## YOF (P21/c, monoclinic)
an estimate of Ce³⁺'s light (PBEsol ΔSCF and a learned potential's force constants, scaled to measurement) results
estimated Ce³⁺ 5d→4f emission energy: 3.39 eV

## BaGa2B2O7 (Cmcm, orthorhombic)
an estimate of Ce³⁺'s light (r2SCAN+U ΔSCF and a learned potential's force constants, scaled to measurement) results
estimated Ce³⁺ 5d→4f emission energy: 4.21 eV